Calculated properties

Mg2ScSn [P4/mmm], point defect Bi_Sn, substituted fraction x = 1/8 | SOGGA | density of states within about 0.4 eV of the Fermi level: 0.437 states/eV per atom
YSc6InN8 [C2/m], +3% biaxial strain in the (001) plane | SevenNet-0 (machine-learned potential) | energy relative to the unstrained cell: 22.89 meV/atom | mean in-plane stress, positive in tension: 9.784 GPa
Pd8B3C [P422] | SevenNet-l3i5 (machine-learned potential) (remark: without LO-TO splitting) | top optical phonon: 442 cm-1
C16H14F6N4O6S2Te2 [P-1] | r²SCAN+rVV10 | nearest neighbours (C–H): 1.08 Å | nearest neighbours (C–N): 1.32 Å | nearest neighbours (C–F): 1.33 Å | nearest neighbours (O–S): 1.45 Å | nearest neighbours (N–Te): 1.99 Å
Cd2AsI [Pmma] | HSE06+D3 | volume: 31 Å³/atom
KAlTe2 [I4/mcm] | r²SCAN+rVV10 (remark: without LO-TO splitting) | top optical phonon: 345 cm-1
ScFeGa3 [Pm-3m] | DFT-r2SCAN | energy of formation: -0.4 eV/atom
scheelite-type silver perrhenate | r²SCAN+rVV10 | energy of formation: -1.4 eV/atom; vs experimental value: formation enthalpy = -736.4 kJ/mol
BiScTe3 [R3m] | HSE06 + SOC | undoped Seebeck coefficient with scattering by density of states (300 K): 25 μV/K | undoped Seebeck coefficient with scattering by density of states (600 K): 22 μV/K
Na2CaP4O12 [P4/nbm], positive charge carriers (holes) | r²SCAN + SOC | Seebeck coefficient at 300 K (doping 1e+18 per cm³): 568 μV/K | Seebeck coefficient at 300 K (doping 1e+19 per cm³): 371 μV/K | Seebeck coefficient at 300 K (doping 1e+20 per cm³): 184 μV/K
CaThP2 [R-3m], wavelength: 248 | HSE06 with independent particles, at long wavelengths | long-wave refractive index by independent particles on HSE06's bands: 3.23 | long-wave birefringence by independent particles on HSE06's bands: 0.206
AgMg(110) on C-ended WC(0001) (tungsten carbide structure) | r²SCAN+rVV10 | work of separation: 3.83 J/m² | work of adhesion (at most twice the metal's surface energy): 2.18 J/m² | contact angle: 0 degrees | spacing: 1.59 Å
Ba4TiN4 [P-1] | DFT-r2SCAN | elastic constant (C24): 5.5 GPa | elastic constant (C25): 17.8 GPa | elastic constant (C26): 7.7 GPa | elastic constant (C34): -13.7 GPa | elastic constant (C35): -3.1 GPa | elastic constant (C36): 9.2 GPa
Sc2MgAg3 [P-3m1] | DFT-r2SCAN | states at the Fermi level per eV per atom of its element (Sc 3d): 1.15 | states at the Fermi level per eV per atom of its element (Ag 4d): 0.058
CaSnN2 [R-3m], at 300 K | DFT-r2SCAN | cubic forces at classical thermal displacements percent of harmonic: 14 | four phonon percent of heat carrying phonons scattering: 4 | tunnelling percent of conductivity: 1
GeNbTe4 [Cmc21] | r²SCAN+rVV10 | electrons per atom (filled shells, Ge 4s): 1.6 | band centre from the Fermi level (filled shells, Ge 4s): -8.71 eV | electrons per atom (filled shells, Ge 4p): 2.5 | electrons per atom (filled shells, Nb 4d): 4.3 | band centre from the Fermi level (filled shells, Nb 4d): -2.93 eV | electrons per atom (filled shells, Te 5s): 1.8
ZrAu6Al [C2/m] | DFT-r2SCAN | states at the Fermi level: 0.25 per eV per atom
carbon diselenide [P6_3/mmc] | DFT-r2SCAN | density of states within about 0.2 eV of the Fermi level: 0.594 states/eV per atom
HfFe8Al3 [P3m1] | DFT-r2SCAN | states at Fermi level with spin-orbit coupling: 0.49 per eV per atom | cohesive energy with spin-orbit coupling: 4.59 eV/atom
InGa3AlN5 [Imm2], point defect V_In (q = 0), simulation box of 50 atoms | DFT-PBEsol (remark: doubtful: the run may have ended in a false, metastable or unconverged electronic or spin state) | net spin moment of the cell: 1 μB | largest spin moment on one atom: 0.469 μB
Ba2Ti4O9F2 [C2/m], Cr on Ti's site, site 4i at 0.17 0 0.23, in the growth that favours it most | r²SCAN with HSE06 band edges (remark: further charges may be stable) | formation energy with Fermi level at valence band top (charge +2): -2.67 eV | formation energy with Fermi level at valence band top (charge +1): -1.35 eV | formation energy with Fermi level at valence band top (charge -1): 2.91 eV
CsMgCrCl6 [P312] | DFT-HSE06 | sizes of the largest moments within atomic spheres (Cr): 2.77 μB
CsAg2SbCl6 [R3] | r²SCAN+rVV10 | volume: 28 Å³/atom
Sc4IrCu3 [R-3m] | DFT-r2SCAN | mean Bader charge (Sc): 1.54 e | mean Bader charge (Ir): -2.38 e | mean Bader charge (Cu): -1.26 e
MoIr2 [Pnma] | DFT-r2SCAN | interband ε2 (0.5 eV): 112 | interband ε2 (0.75 eV): 71 | interband ε2 (1 eV): 46 | interband ε2 (1.25 eV): 41 | interband ε2 (1.5 eV): 44 | interband ε2 (2 eV): 42
YIrSi2 [Immm] | DFT-r2SCAN | unscreened plasma energy of free electrons: 3.38 eV | least unscreened plasma energy over polarisations: 2.57 eV | lowest plasmon: 18.89 eV | sunlight absorbed by an opaque piece: 51 % | daylight through a 10 nm film: 32 % | width of hyperbolic range: 0.00 eV
MgAgAl [Pnma] | DFT-r2SCAN | width of hyperbolic range: 0.00 eV | mean interband ε2 from 800 to 2500 nm: 43
K2Pd2US4 [C2/m] | DFT-HSE06 | calculated least direct gap: 0.32 eV
K2LiGaAs2 [Cmce], point defect Cd_Ga, substituted fraction x = 1/4 | DFT-PBEsol | substitution energy: 0.8 eV
Au4SnSb3 [Imm2] | DFT-r2SCAN | states at the Fermi level per eV per atom of its element (Au 5d): 0.10 | states at the Fermi level per eV per atom of its element (Sn 5s): 0.087 | states at the Fermi level per eV per atom of its element (Sn 5p): 0.41 | states at the Fermi level per eV per atom of its element (Sb 5s): 0.040 | states at the Fermi level per eV per atom of its element (Sb 5p): 0.52
SnTe3O8 [Ia-3], point defect Cl_O, reduced coordinates (0.07, 0.14, 0.6), position 48e | r²SCAN with HSE06 band edges | zero phonon line (hole capture at charge -1): 3.10 eV | relaxation energy (hole capture at charge -1): 0.93 eV | mean phonon energy (hole capture at charge -1): 48 meV | lower bound on the Huang Rhys factor (hole capture at charge -1): 19.5 | classical barrier to nonradiative capture (hole capture at charge -1): 1.26 eV | emission peak if radiative (hole capture at charge -1): 2.17 eV
La2NiCoO6 [R-3], temp. 300 K | r²SCAN+U | median free path (heat carriers): 6.3 nm | median speed (heat carriers): 2.6 km/s | median lifetime (heat carriers): 2.9 ps